Formula  Space group  System  lab value  Functional  Remark  Result
CdZnTe2 (cadmium zinc telluride)  R3m  calculated at 300 K  Cd0.5Zn0.5Te (alloy, F-43m): thermal conductivity = 2.473 W/(m K) (295 K, photopyroelectric diffusivity and effusivity)  r2SCAN+rVV10  -  lattice component of thermal conductivity (κ_l) 5.2 W m⁻¹ K⁻¹; k_L (no isotope scattering) 5.3 W m⁻¹ K⁻¹; lattice thermal conductivity of a polycrystal with 100 nm grains 2.9 W m⁻¹ K⁻¹; lattice thermal diffusivity α_L 4.0 mm²/s; isochoric volumetric heat capacity 1.28 MJ/(m³ K); specific-heat-weighted anharmonic phonon linewidth in percent of frequency 1.6
Cu4HgSe6Sn2Te2Zn  Cm  -1.5% [010] uniaxial strain  -  optPBE-vdW  -  strain energy E_s 0.899 meV/atom; uniaxial normal stress (compression negative) -0.707 GPa
WPt2Cu  P4/mmm  -0.75% biaxial strain in the (100) plane  -  PBEsol  -  lowest zone-center optical phonon frequency (negative if imaginary) 103.3 cm-1
B2Cu2S3Se  C2  -  -  HSE06  -  calculated VBM–CBM gap 2.57 eV
Mg2Cu3P (magnesium copper phosphide)  R-3m  -  -  r2SCAN  -  lowest zone-center optical phonon frequency (negative if imaginary) 109.6 cm-1
Cu-In-Sn compound CuInSn2  P4/mmm  (110) surface plane, 11.3 Å thick  -  HSE06  doubtful: it includes the strain energy of another functional's geometry  surface energy γ 0.36 J/m²
Ba8SrMg4H (barium strontium magnesium hydride)  I4/m  -  -  r2SCAN  -  formation energy relative to the convex hull 46 meV/atom; cohesive energy 2.02 eV/atom; volumetric mass density 3.37 g/cc
junction between Sr0.5Pb0.5Zr0.75Ti0.25O3 and LaScO3, pseudomorphic on LaScO3(001)  -  -  -  a dielectric-dependent hybrid + spin-orbit coupling  -  ΔE_v (Sr0.5Pb0.5Zr0.75Ti0.25O3 relative to LaScO3) 0.759 eV; calculated energy gap of Sr0.5Pb0.5Zr0.75Ti0.25O3 3.396 eV; calculated energy gap of LaScO3 6.168 eV
TiNbSnN (titanium niobium tin nitride)  P-6m2  -  -  r2SCAN  -  unscreened Drude plasma energy 5.15 eV; unscreened plasma energy (minimum over polarisation directions) 3.50 eV; first (lowest) plasmon energy 16.26 eV; −ε_1/ε_2 at 633 nm 0.26; solar absorptance at zero transmittance 39 %; visible light transmittance of a 10 nm film 29 %
La2Ni3AgSb4  P-4m2  -  -  r2SCAN  -  ΔE_f -0.68 eV/atom
Ag2CdO4 (silver cadmium oxide)  I41/amd  -  -  r2SCAN  -  volumetric mass density 6.47 g/cc; decomposition energy (negative if stable) 117 meV/atom; cohesive energy 2.95 eV/atom
Ba-Au-In-Al compound Ba2Au6InAl  C2/m  -  -  r2SCAN  -  ω_p 3.50 eV; v_F,rms 5.79 ×10⁵ m/s; product of electrical resistivity ρ and carrier mean free path λ 24.7 ×10⁻¹⁶ Ω m²; ħω_p,min 3.01 eV; Drude plasma energy (maximum over directions) 3.75 eV; resistivity scaling figure of merit ρλ for the best axis 22.0 ×10⁻¹⁶ Ω m²
CsKF2 (cesium potassium fluoride)  R-3m  -  -  HSE06  -  atomic volume 23.4 Å^3/atom
Mg3HgS4 (magnesium mercury sulfide)  Pmn21  -  -  r2SCAN  -  static relative permittivity 8.3
GeO12Si2SnSr4  P1  -  -  r2SCAN  -  m_e* 0.60 mₑ
Zr-V-In compound Zr2VIn3  R-3m  -  -  PBEsol  without LO-TO splitting  maximum zone-center phonon frequency (no LO-TO splitting) 345 cm-1
MnGaNbO6  P42nm  -  -  r2SCAN+U  -  absolute value of the nuclear quadrupole coupling constant of gallium 6.91 MHz; highest NQR transition frequency for Ga 3.46 MHz; principal EFG component V_zz at the Nb site -4.35 ×10²¹ V/m²; asymmetry parameter η of the Nb EFG tensor 0.99; absolute value of the nuclear quadrupole coupling constant of niobium 33.6 MHz; highest NQR transition frequency for Nb 5.13 MHz
Al4CO4  Cmc21  -  volume = 12.46 Å³/atom (diffraction)  PBEsol  -  atomic volume 12.5 Å^3/atom
SrVO3 (strontium vanadium oxide)  P-1  -  -  r2SCAN+U  -  mean-field ordering temperature 155 K; paramagnetic Curie temperature θ_p -118 K; width of the magnon spectrum 49 meV; max. magnon speed 16 km/s; lowest magnon propagation speed 2.7 km/s
Co-Pt-Fe-Ni compound Co6Pt2FeNi  Amm2  -  -  PET-OMat-S (machine-learned potential)  -  atomic volume 12.1 Å^3/atom
β-CCuNS  P63mc  -  -  r2SCAN  -  number of electrons in occupied 3p states per S atom 4.4; occupied S 3p band centre relative to the VBM -5.26 eV
β-Mn2O7V2  -  -  Mn2O7V2 (alpha, triclinic, P-1): ordered moment = 5.19 μB (single crystal, for Mn, 4 K, single-crystal neutron diffraction refinement)  HSE06  -  largest sphere-integrated Mn moment magnitude 4.16 μ_B; largest sphere-integrated V moment magnitude 0.16 μ_B
B11 AgTi  P4/nmm  -  -  r2SCAN  -  unscreened Drude plasma energy 3.74 eV; unscreened plasma energy (minimum over polarisation directions) 3.04 eV; first (lowest) plasmon energy 11.26 eV; −ε_1/ε_2 at 633 nm 0.26; solar absorptance at zero transmittance 41 %; visible light transmittance of a 10 nm film 20 %
Y-Ru compound Y2Ru3  Cmce  Mössbauer signal from 99Ru nuclei  -  r2SCAN  -  mean IS (vs. metallic Ru) 0.23 mm/s
SSe2Zr  P21/m  calculated at 300 K  -  r2SCAN+rVV10  -  lattice component of thermal conductivity (κ_l) 3.0 W m⁻¹ K⁻¹; k_L (no isotope scattering) 3.1 W m⁻¹ K⁻¹; lattice thermal conductivity of a polycrystal with 100 nm grains 2.5 W m⁻¹ K⁻¹; lattice thermal diffusivity α_L 1.8 mm²/s; isochoric volumetric heat capacity 1.69 MJ/(m³ K); specific-heat-weighted anharmonic phonon linewidth in percent of frequency 3.3
Mn-Pt-Sn compound Mn4Pt15Sn  P4/mmm  -  -  r2SCAN + spin-orbit coupling  -  MAE/V 0.74 MJ/m³; E_MCA 0.35 meV per magnetic atom; magnetocrystalline anisotropy field μ₀H_A 2.6 T; κ (magnetic hardness) 1.34; theoretical limit of the magnetic energy product (BH)_max 104 kJ/m³; spin magnetisation 0.72 T
Ca2GeMnO6  P21/c  -  -  r2SCAN+U  -  Mn local moment 2.61 μ_B
K2Zn(H2P2O7)2·2H2O  P-1  Zn_{i}, optimal growth conditions for forming the defect  -  r2SCAN with HSE06 band edges  further charges may be stable  formation energy (charge +2, Fermi level at VBM) -2.90 eV; formation energy (charge +1, Fermi level at VBM) 0.62 eV; formation energy (charge 0, Fermi level at VBM) 4.69 eV
ScHf5C6 (scandium hafnium carbide)  C2/m  (010) surface plane, 9.8 Å thick  -  HSE12s  -  calculated VBM–CBM gap 0.00 eV
P63/mmc Ru(10-10) on Fm-3m NdS(100)  -  -  -  r2SCAN+rVV10  -  interface separation energy 2.91 J/m²; minimum distance across the interface d_min 2.32 Å; contact potential difference (CPD) 2.38 eV
C2N3S3  P21/c  -  -  r2SCAN+rVV10  -  average volume of carbon atoms by Bader partitioning 7.9 Å^3; average volume of nitrogen atoms by Bader partitioning 15.2 Å^3; average volume of sulfur atoms by Bader partitioning 19.6 Å^3
Ba3Sc2F12 (barium scandium fluoride)  P4/mbm  -  -  r2SCAN  -  ε_∞ 2.47; ionic dielectric constant 8.31; n 1.57; double refraction 0.003; normal-incidence reflectivity from ε_∞ 0.049; electronic polarisability 19.7 Å³ per formula unit